Crystal & Symmetry & Case & Theory & Remark & Result & lab value \\
\hline
ordered Mg0.5Cd0.5S & P3m1 & - & B3PW91 & - & calculated band gap 3.36 eV & - \\
Hf3 Li1 N4 & Pm-3m & - & r²SCAN & - & least plasma energy over polarisations 5.38 eV; ratio of the second-greatest to the greatest of the three principal plasma energies 1; share of sunlight that a flat surface absorbs 46 %; transmittance of daylight through a film 10 nm thick 91 %; plasmonic quality −ε1/ε2 at 633 nm 0.00; reflectance at 633 nm 3 % & - \\
Ag2 Cu1 Mg4 & R-3m & neutral vacancy on the silver sublattice (V_Ag), supercell of 28 atoms & r2SCAN+SOC & - & density of states within about 0.4 eV of the Fermi level 0.317 states/eV per atom & - \\
Sc4Pt2AgAu & R-3m & - & r²SCAN & - & interband ε2 (0.5 eV) 93; interband ε2 (0.75 eV) 35; interband ε2 (1 eV) 16; interband ε2 (1.25 eV) 9.2; interband ε2 (1.5 eV) 6.6; interband ε2 (2 eV) 5.4 & - \\
Al2 C1 N1 Sc6 & Fm-3m & - & WC & - & density of states within about 0.2 eV of the Fermi level 0.337 states/eV per atom & - \\
Cu1 Ni1 Si1 & P21/m & - & r²SCAN & - & interband ε2 (3 eV) 10; interband ε2 (5 eV) 9.2 & - \\
La4 Sb1 Sn1 Te2 & P2/m & - & r2SCAN+rVV10 & - & formation energy -1.59 eV per atom & - \\
Al5 Cu1 Se8 & C2 & - & r²SCAN & signs depend on the cell's orientation & Pockels coefficient (r12) -1.37 pm/V; Pockels coefficient (r61) -1.32 pm/V; Pockels coefficient (r32) 1.15 pm/V; Pockels coefficient (r43) 1.14 pm/V; Pockels coefficient (r22) -0.73 pm/V; Pockels coefficient (r52) -0.31 pm/V & - \\
ZnGa2S4(100) (I-4)/BeSe(100) (F-43m) interface & - & - & r2SCAN+rVV10 & - & work of separation 2.03 J/m²; shortest distance across 2.08 Å; interface dipole -0.702 eV & - \\
Mg4Sn & Imma & - & r²SCAN & - & plasma frequency 5.48 eV; rms Fermi velocity 8.64 ×10⁵ m/s; resistivity times mean free path 14.9 ×10⁻¹⁶ Ω m²; lowest plasma frequency 4.85 eV; highest plasma frequency 6.01 eV; resistivity times mean free path along best axis 12.6 ×10⁻¹⁶ Ω m² & - \\
rock-salt YSe & Fm-3m & pressure: 4.5 GPa & SevenNet-0 (machine-learned potential) & - & volume 23.0 Å³ per atom & YSe (Fm-3m) at ambient pressure: volume 23.19 Å³/atom (diffraction) \\
Rh2 Ta1 Zn1 & I4/mmm & (100) surface plane, film thickness 8.1 Å & HISS+SOC & - & work function 4.48 eV & - \\